Simulation summary

At the r²SCAN level, Cs2AlPu3O12 (R-3m) shows a convex hull distance ΔE_hull of 65 meV per atom, an E_coh of 5.31 eV atom⁻¹, a ρ of 6.73 g/cm3 and a ΔE_f with SOC of -2.693 eV atom⁻¹.
At the G0W0 with spin-orbit coupling level, Ca4HfN4 (P-1) shows a computed band-gap energy of 2.3 eV.
According to PBEsol, KAgBr2 (Pmmm) (3 + 3 superlattice) has a volume of 28 Å3/atom.
At the r²SCAN+rVV10 level, Rb2YPuSe4 (P2/m) shows a 4p-projected electron count per Rb site in the occupied bands of 6.0, a DOS-weighted average of E − E_VBM over occupied Rb 4p states of -11.50 eV, a 4d-projected electron count per Y site in the occupied bands of 1.7, a 6d-projected electron count per Pu site in the occupied bands of 2.0, a 5f-projected electron count per Pu site in the occupied bands of 5.3 and a DOS-weighted average of E − E_VBM over occupied Pu 5f states of -0.78 eV.
According to r²SCAN+rVV10, CrTe2I (C2/m) has a hole mass m_h at 10 degrees from [10−1] of 0.27 m_0, a hole effective mass along b of 0.63 m_0 and a hole mass 21° off the ab-plane normal of 0.65 m_0.
According to r²SCAN+U, MgNiSiO4 (Imma) has a bulk modulus B_0 of 208 GPa.
At the r²SCAN level, Sc4RuInGa2 (R-3m) shows a Sc 3d contribution to N(E_F) in states per eV per Sc atom of 0.42, a Ru 4d contribution to N(E_F) in states per eV per Ru atom of 0.61, an In 5s contribution to N(E_F) in states per eV per In atom of 0.018, an In 5p contribution to N(E_F) in states per eV per In atom of 0.26, a Ga 4s contribution to N(E_F) in states per eV per Ga atom of 0.064 and a Ga 4p contribution to N(E_F) in states per eV per Ga atom of 0.13.
According to HSE06, Mg2CdZnS4 (I-42m) has a computed band-gap energy of 3.5 eV.
At the r²SCAN with HSE06 band edges level, V_{O} in Nd(SO4)(OH) (P21/c) (site 4e at 0.3 0.67 0.44) shows an E_ZPL (hole capture, initial charge -1) of 6.66 eV, a Franck-Condon shift d_FC for capture of a hole by a center of charge -1 of 1.15 eV, an average phonon energy ⟨ħω⟩ for hole trapping at a defect of charge -1 of 58 meV, a lower bound to the Huang-Rhys S factor for hole capture at a centre in charge state -1 of 19.8, a classical barrier for nonradiative hole capture in charge state -1 of 6.62 eV and a PL peak position for radiative hole capture by the -1 charge state of 5.51 eV.
At the r²SCAN level, the (100) surface plane of Ta2MoO6 (C2/m) (Mo termination above O) shows a site-projected magnetic moment of the outermost Mo atoms of 2.40 μ_B.
According to r²SCAN, PdCuZn2 (P4/mmm) has an electric field gradient V_zz at Pd of 2.75 ×10²¹ V/m², a η of the EFG at Pd of 0.00, a magnitude of e²qQ/h at the Pd site of 43.8 MHz, a Pd NQR frequency ν_NQR (highest line) of 13.1 MHz, an electric field gradient V_zz at Cu of 3.10 ×10²¹ V/m² and a η of the EFG at Cu of 0.00.
At the r²SCAN level, the (021) surface plane of FeCo6Al5 (Cmmm) (Al termination above Co, Al, Co, Al, Co and Fe and, on the other side, Co termination above Al, Co, Al, Co and Fe) shows a γ_avg of 2.70 J/m² and an average of the principal surface stresses (mean of both faces, tension positive) of 1.6 N/m.
At the HSE06 level, NiPtBr6 (R-3) (remark: not the ground state) shows a frequency of the lowest Γ-point optical mode (negative values denote imaginary frequencies) of 64.10 cm-1.
At the r²SCAN+rVV10 level, Si2Te (Cmcm) (at 2 GPa) shows a frequency of the lowest Γ-point optical mode (negative values denote imaginary frequencies) of 34.52 cm-1.
According to r²SCAN, ThCr2Si2-type SrCo2Si2 has a Sr RMS displacement per axis at 298 K of 0.080 angstrom, a Co RMS displacement per axis at 298 K of 0.071 angstrom and a Si RMS displacement per axis at 298 K of 0.080 angstrom.
At the HSE06+BSE level, ScAlTa2O8 (P2) (on the lattice of LuAlTa2O8) shows an E_B of the lowest-lying direct exciton of 0.670 eV, a photon energy of the first optically allowed exciton resonance of 4.723 eV, a reflectivity R(λ = 589 nm) of 14.70 % and an index of refraction n for 589 nm light of 2.243.
According to r²SCAN with spin–orbit coupling, electrons in BeCdSi2P4 (I-4) has a thermopower at 300 K for a doping level of 1e+18 cm⁻³ of -511 uV/K, a thermopower at 300 K for a doping level of 1e+19 cm⁻³ of -316 uV/K, a thermopower at 300 K for a doping level of 1e+20 cm⁻³ of -142 uV/K and a thermopower at 300 K for a doping level of 1e+21 cm⁻³ of -46 uV/K.
At the r²SCAN level, Ag3TiF9 (Cc) shows a ΔE to next VB (same spin) of 0.00 eV.
According to r²SCAN, kesterite Cu2ZnGeS4 has a convex hull distance ΔE_hull of 0.0 meV per atom, an E_coh of 3.69 eV atom⁻¹ and a ρ of 4.41 g/cm3. As measured, Cu2ZnGeS4 (orthorhombic wurtz-stannite, Pmn21) has a density of 4.35 g/cm³ (calculated from X-ray cell).
According to PBEsol, ordered TiPtGe0.5Si0.5 (R3m) has a frequency of the lowest Γ-point optical mode (negative values denote imaginary frequencies) of 58.99 cm-1.
At the HSE06 level, K6BaI8 (Fm-3m) shows a computed smallest valence-to-conduction band separation at the same k-point of 5.11 eV, a computed E_g (with SOC) of 4.76 eV and a computed direct gap E_g,dir with spin-orbit coupling included of 4.76 eV.
At the r²SCAN level, Mg11CdSb6N18 (P1) shows a formation enthalpy of -0.5 eV atom⁻¹.
At the GAM level, the (10-10) surface of Y3PtPd2In3 (P-62m) (19.7 Å film) (remark: doubtful: it includes the strain energy of another functional's geometry) shows a surface formation energy of 1.2 J/m².
At the SCAN level, Ba3In2O6 (I4/mmm) shows a computed band-gap energy of 1.3 eV. In experiments on it, the band gap is 2.8 eV (tetragonal, powder).